DFT results

crystal & space group & system & method & remark & result & observed \\
\hline
trigonal Li$_{3}$LaBi$_{2}$ & P$\bar{3}$m1 & p-type carriers & r2SCAN + SOC & The undoped crystal's own electrons and holes change the coefficient by 10 μV/K or more up to 10¹⁹ per cm³ at 300 K, up to 10²⁰ at 600 K and up to 10²⁰ at 900 K, and the second set's often at heavier doping and lower temperature too. Those values, of which some even have their sign reversed, hang on the overlap, and on giving electrons and holes the same relaxation time. r2SCAN can close a real gap. HSE06 gives these bands no gap & peak relaxation-time-normalized power factor at 300 K 5.0 ×10¹⁰ W/(m K² s); peak relaxation-time-normalized power factor at 600 K 18 ×10¹⁰ W/(m K² s); peak relaxation-time-normalized power factor at 900 K 39 ×10¹⁰ W/(m K² s) & - \\
tetragonal MgVRh & P4/nmm & - & r2SCAN meta-GGA & - & lightness (L*) 83; CIELAB a* 3; CIELAB b* 3; C* 5 & - \\
melt-quenched amorphous Al$_{0.54}$B$_{0.46}$O$_{1.5}$ & - & - & r2SCAN meta-GGA & a learned potential made the glass & static k value 6.324 & - \\
rhombohedral beryllium silicate & R$\bar{3}$ & temperature: 300 & Boltzmann equation in PET-MAD, on a structure that the potential relaxed and DFT didn't & - & average lattice thermal conductivity at 300 K from the Boltzmann transport equation with a machine-learned potential 59.67 W/m·K; maximum directional lattice thermal conductivity κ$_{lat}$ at T = 300 K (BTE with MLIP force constants) 79.62 W/m·K; lowest directional lattice thermal conductivity at 300 K from the Boltzmann transport equation with a machine-learning interatomic potential 49.70 W/m·K; ratio of maximum to minimum directional lattice thermal conductivity at 300 K from the Boltzmann transport equation with a machine learning interatomic potential 1.60; κ$_{L}$,avg (300 K, isotopically pure, BTE, MLIP) 60.18 W/m·K; average phonon linewidth as a percentage of frequency at 300 K from a BTE calculation with a machine learning potential (MLP) 0.30 % & - \\
orthorhombic Ti$_{2}$VSi$_{3}$ & Amm2 & +0.8% biaxial strain in the (100) plane & r2SCAN meta-GGA & - & lowest zone-center optical phonon frequency (negative if imaginary) 154.8 cm⁻¹ & - \\
tetragonal ZrPtCu$_{2}$ & P4/mmm & - & AM05+SOC & - & near-Fermi-level density of states (DOS, window half-width ≈ 0.2 eV) 1.062 states/eV per atom & - \\
rhombohedral BiAlO$_{3}$ & R3c & (10$\bar{1}$4) surface & r2SCAN+rVV10 & - & surface energy per unit area 1.5 J m-2 & - \\
rhombohedral CdCr$_{2}$VO$_{6}$ & R3 & - & DFT (PBEsol) & - & average volume per atom 10 Å³/atom & - \\
monoclinic HfCl$_{2}$Br$_{2}$ & P2/c & vanadium substituting for Hf, 1 in 6 & HSE06+D3(BJ) & - & theoretical occupied-unoccupied gap 2.132 eV; M$_{tot}$ per cell 1 Bohr magnetons; max. atomic spin moment m$_{s}$ 1.047 Bohr magnetons & - \\
monoclinic manganese phosphorus trisulfide & C2/m & - & optB88-vdW & - & local spin moment on Mn 4.16 Bohr magnetons & ordered moment 4.43 μB (monoclinic layered, antiferromagnetic, for Mn, neutron powder diffraction) \\
cubic Li$_{2}$MgCd & Fm$\bar{3}$m & - & HSE12s & - & near-Fermi-level density of states (DOS, window half-width ≈ 0.2 eV) 0.331 states/eV per atom; avg. Fermi velocity v$_{F}$ 10.75 10⁵ m/s & - \\
trigonal SrMgCu$_{2}$Si$_{2}$ & P$\bar{3}$m1 & - & r2SCAN meta-GGA & - & compression modulus 76 GPa & - \\
tetragonal Ga$_{2}$AlNP$_{2}$ & I$\bar{4}$m2 & +3% uniaxial strain along [001] & PBEsol+D3(BJ) & - & strain energy 4.688 meV atom⁻¹; uniaxial stress σ (positive in tension) 3.245 GPa & - \\
monoclinic SrCuInS$_{3}$ & P2$_{1}$/m & - & r2SCAN meta-GGA & - & Cu 3d electron count per atom (filled states) 9.8; centroid of the occupied Cu 3d PDOS (E$_{VBM}$ = 0) -2.10 eV; In 5s electron count per atom (filled states) 0.9; centroid of the occupied In 5s PDOS (E$_{VBM}$ = 0) -7.09 eV; In 5p electron count per atom (filled states) 1.5; S 3p electron count per atom (filled states) 5.0 & - \\
monoclinic MnFe$_{3}$B$_{4}$ & Pm & (100) surface, terminated by FeB over FeB and MnB & r2SCAN meta-GGA & - & work function 4.7 eV & - \\
tetragonal AgCd$_{2}$InSe$_{4}$ & I$\bar{4}$2m & In vacancy ($\mathrm{V_{In}}$) & r2SCAN+rVV10 with HSE06 band edges & further charges may be stable & number of singly occupied orbitals in the +2 charge state 1; number of singly occupied orbitals in the 0 charge state 1; number of singly occupied orbitals in the -1 charge state 0.00; number of singly occupied orbitals in the -2 charge state 1 & - \\
monoclinic SrMnGe$_{2}$O$_{6}$ & C2/c & at 600 K & r2SCAN+U & - & cubic anharmonicity of the forces at classical thermal amplitudes as a percentage of the harmonic term 23; percent 4-phonon contribution to τ⁻¹ of heat-carrying phonons 10; percentage of κ$_{lat}$ carried by phonon coherences 23 & - \\
cubic RhSbS & P2$_{1}$3 & - & r2SCAN meta-GGA & - & C$_{11}$ 269 GPa; C$_{12}$ 62.2 GPa; C$_{44}$ 68.6 GPa & - \\
orthorhombic La$_{4}$NiO$_{8}$ & Cmmm & - & DFT (PBEsol) & - & average volume per atom 13 Å³/atom & - \\
tetragonal BeCu$_{2}$Cl$_{4}$ & I$\bar{4}$2m & - & DFT (PBEsol) & - & average volume per atom 19 Å³/atom & - \\
melt-quenched amorphous Ga$_{16}$Se$_{84}$ & - & - & r2SCAN+rVV10 & a learned potential made the glass & material density 4.441 g/cc; Young's modulus 16.631 GPa; average coordination number Z 2.452; avg. bond length 2.397 Å; energy of formation ΔE$_{f}$ -0.174 eV/atom & - \\
tetragonal AgCuAl$_{2}$Se$_{4}$ & I$\bar{4}$2m & - & r2SCAN meta-GGA & - & electron band mass 0.17 m_0 & - \\
HfSi2C3 & P3m1 & - & MACE-MPA-0 (machine-learned potential) & - & lowest zone-center optical phonon frequency (negative if imaginary) -33.09 cm⁻¹ & - \\
monoclinic Li$_{3}$Mn$_{2}$Cl$_{8}$ & C2/m & - & HSE06 hybrid DFT & - & theoretical spin-resolved band gap (one channel) 5.15 eV & - \\
rhombohedral RbPrS$_{2}$ & R$\bar{3}$m & at 300 K & r2SCAN+rVV10 & - & κ$_{ph}$ 3.7 W/m·K; isotope-pure lattice thermal conductivity (LTC) 3.7 W/m·K; κ$_{ph}$ with boundary scattering for 100 nm grains 2.7 W/m·K; phonon thermal diffusivity D$_{ph}$ 2.8 mm²/s; volumetric heat capacity at constant volume 1.33 MJ/(m³ K); heat-capacity-weighted anharmonic phonon linewidth as a percentage of frequency 1.9 & - \\
orthorhombic cesium monoantimonide & P2$_{1}$2$_{1}$2$_{1}$ & - & r2SCAN+rVV10 & - & energy offset between the first and second valence bands 0.00 eV & - \\
rock-salt lead polonide & - & conduction electrons & HSE06 + SOC & - & Seebeck coefficient S at T = 300 K and doping concentration 1e+18 cm⁻³ 62 uV/K; Seebeck coefficient S at T = 300 K and doping concentration 1e+19 cm⁻³ 31 uV/K; Seebeck coefficient S at T = 300 K and doping concentration 1e+20 cm⁻³ -83 uV/K; Seebeck coefficient S at T = 300 K and doping concentration 1e+21 cm⁻³ -29 uV/K & - \\
orthorhombic Ba$_{2}$PtAu & Amm2 & at 3 GPa & HSE06 hybrid DFT & - & lowest zone-center optical phonon frequency (negative if imaginary) 54.76 cm⁻¹ & - \\
cubic Na$_{2}$TcO$_{4}$ & Fd$\bar{3}$m & - & HSE06 hybrid DFT & - & theoretical band gap 1.5 eV & - \\
WCo2 & Fd-3m & no spin & WC & - & near-Fermi-level density of states (DOS, window half-width ≈ 0.2 eV) 1.637 states/eV per atom & - \\
lakargiite (calcium zirconate) & - & Al substituting for Zr ($\mathrm{Al_{Zr}}$) & r2SCAN with HSE06 band edges & further charges may be stable & zero-phonon energy for electron capture at a centre of charge 0 4.40 eV; d$_{FC}$ (electron capture, initial charge state 0) 1.33 eV; average phonon energy for electron capture in charge state 0 56 meV; lower bound on the HR factor for electron capture at charge 0 23.7; classical electron capture barrier for charge state 0 1.77 eV; PL peak position for radiative electron capture by the 0 charge state 3.07 eV & - \\
orthorhombic Y$_{3}$Cu$_{5}$ & Cmcm & - & r2SCAN meta-GGA & - & real part of the relative permittivity at 633 nm -12; imaginary part of the dielectric function at 633 nm 12 & - \\